DFT results

Task: estimate the DFT-r2SCAN result for Mn₂YBaO₅ in P4/mmm.
Answer: net moment 0.00 μB per atom
Experiment gives Mn2YBaO5 (P4/nmm) a saturation moment per atom of 0.1056 μB (powder, magnetization).